At the r2SCAN+rVV10 with HSE06 band edges level, CuGa3As2Te2 [P-4m2] shows a Fermi-level limit for hole doping measured upward from the top of the valence band of -0.40 eV and an n-type Fermi-level limit below the conduction band edge of 0.41 eV. At the r2SCAN+rVV10 level, C22H12N2 [P21/c] shows a me* along b of 1.8 m₀, an electron effective mass me* along the a direction of 2.9 m₀ and a me* (⊥ ab) of 14 m₀. At the r2SCAN meta-GGA level, HfSi5C6 [R3] shows a static relative permittivity of 13.1. According to r2SCAN meta-GGA, VAuGa2 [P4/mmm] has a mean local plus induced spin moment per V atom of 1.81 Bohr magnetons. At the r2SCAN + SOC level, Ca2ZnPN [P2_1/m] shows an intrinsic thermopower along the most conductive direction at 600 K of 757 uV/K, an intrinsic thermopower along the most conductive direction at 900 K of 532 uV/K, an intrinsic thermopower along the second most conductive direction at 600 K of -144 uV/K, an intrinsic thermopower along the second most conductive direction at 900 K of -92 uV/K, a 600 K undoped thermopower along the axis of third-highest σ of -261 uV/K and a 900 K undoped thermopower along the axis of third-highest σ of -256 uV/K. At the r2SCAN meta-GGA level, PbCrPaO6 [P312] shows an E above hull of 175 meV per atom, a cohesive energy per atom of 5.74 eV/atom, a mass density of 8.38 g/cc and a ΔHf (incl. SOC) of -2.425 eV/atom. According to r2SCAN+U+rVV10, NH4CoBr3 [P-1] has a mean Bader basin volume V_Bader of N of 16.1 Å³, a mean Bader basin volume V_Bader of H of 3.2 Å³, a mean Bader basin volume V_Bader of Co of 11.3 Å³ and a mean Bader basin volume V_Bader of Br of 34.9 Å³. At the r2SCAN meta-GGA level, Dy8CoGa3 [P63mc] (remark: 4f levels left out) shows a calculated smallest direct gap of 0.06 eV. According to r2SCAN+rVV10, Na3NbSe4 [P-43m] has an EFG asymmetry parameter η at the Se site of 0.00. According to Boltzmann equation in PET-MAD, on a structure that the potential relaxed and DFT didn't, RbRaYWO6 [F-43m] (temperature: 300) has a direction-averaged lattice thermal conductivity at room temperature from the phonon BTE with a machine-learning interatomic potential of 2.98 W/m-K, a κph at room temperature along the most thermally conductive direction, from the BTE using a machine learning potential (MLP) of 2.98 W/m-K, a lattice thermal conductivity along the least conductive direction at room temperature (BTE, machine-learned potential) of 2.98 W/m-K, a max-to-min anisotropy ratio of the phonon thermal conductivity at room temperature from BTE calculations with a machine-learned force field of 1.00, a κL,avg (300 K, isotopically pure, BTE, MLIP) of 2.99 W/m-K and an avg. phonon linewidth/frequency (300 K, BTE, ML potential) of 2.46 %. According to r2SCAN + SOC, Mo2FeNi3 [P6_3/mmc] has an orbital moment μL of Mo for spins parallel to the c axis of -0.017 Bohr magnetons, an orbital moment μL of Ni for spins parallel to the c axis of 0.038 Bohr magnetons, an orbital contribution to the Mo magnetic moment with spins oriented along the a axis of -0.009 Bohr magnetons and an orbital contribution to the Ni magnetic moment with spins oriented along the a axis of 0.038 Bohr magnetons. At the r2SCAN meta-GGA level, Sc2Ir5InB2 [P4/mbm] shows an electronic density of states N(EF) with SO coupling of 0.15 per eV per atom. According to HSE06 hybrid DFT, FrCuAm2S4 [Cmcm] has a calculated smallest direct gap of 0.64 eV. At the r2SCAN+U level, MnIn2F8 [C2/m] shows an RMS atomic displacement (F, a axis, 298 K) of 0.118 angstrom, a √⟨u_b²⟩ of F at 298 K of 0.133 angstrom and a root mean square atomic displacement (F, ∥ c, 298 K) of 0.130 angstrom. At the r2SCAN+rVV10 level, Ba2Ca2BiAsO [I4mm] (temperature: 600 K) shows a median vg of heat-carrying phonons along the direction of lowest κ of 1.6 km/s and a τ_median of heat carriers along the axis of smallest κ of 17 ps. According to r2SCAN and r2SCAN+rVV10, SnGeSe2 [Pmc21] has a static relative permittivity of 27.3. At the r2SCAN meta-GGA level, Al5P3S3 [Pmm2] shows a bulk/shear modulus ratio of 1.77, a compressional wave velocity of 6.77 km/s, a shear wave velocity of 3.84 km/s, an average sound velocity of 4.27 km/s, a Debye temperature θD of 459 K and a κL,min of 1.0 W/m-K. According to r2SCAN meta-GGA, CsZr2As2N [I4/mmm] has a mass density of 5.18 g/cc, a decomposition energy ΔEd (compound minus competing phases) of 146 meV per atom and a cohesive energy per atom of 4.91 eV/atom. At the PET-OMAD-S (machine-learned potential) level, LiZnP [P6_3mc] shows a cell volume per atom of 14.7 Å³ per atom. Measurements on LiZnP (F-43m) find a volume of 16.08 Å³/atom (diffraction). At the r2SCAN+rVV10 level, Ba2AuAt [R-3m] shows a Ba–Au nearest-neighbor distance of 3.25 angstrom and a Ba–At nearest-neighbor distance of 3.77 angstrom. At the r2SCAN+rVV10 level, Os (0001) on top of TiC (001) (rock salt structure) shows a work of separation W_sep of 3.69 J m-2, a work of adhesion (limited to the metal's work of cohesion) of 3.69 J m-2, a Young's contact angle of 89 deg and an interlayer distance at the interface of 1.53 angstrom. According to r2SCAN meta-GGA, Y3AuZn2 [P4/mmm] has a shear modulus of elasticity of 37.7 GPa, a Young's modulus E of 96.4 GPa, a Poisson's ratio of 0.28, a mass density of 7.23 g/cc, a bulk modulus (K) of 72.8 GPa and an elastic anisotropy (universal index) of 0.29. According to r2SCAN+rVV10, K2PbHgI6 [P1] has an E above hull of 56 meV per atom, a cohesive energy per atom of 2.39 eV/atom, a mass density of 4.72 g/cc and a ΔHf (incl. SOC) of -0.916 eV/atom. According to r2SCAN+rVV10, AlSnBi [I4mm] has a mass density of 7.50 g/cc, a decomposition energy ΔEd (compound minus competing phases) of 231 meV per atom, a cohesive energy per atom of 3.02 eV/atom and a density of states at the Fermi level of 0.43 per eV per atom.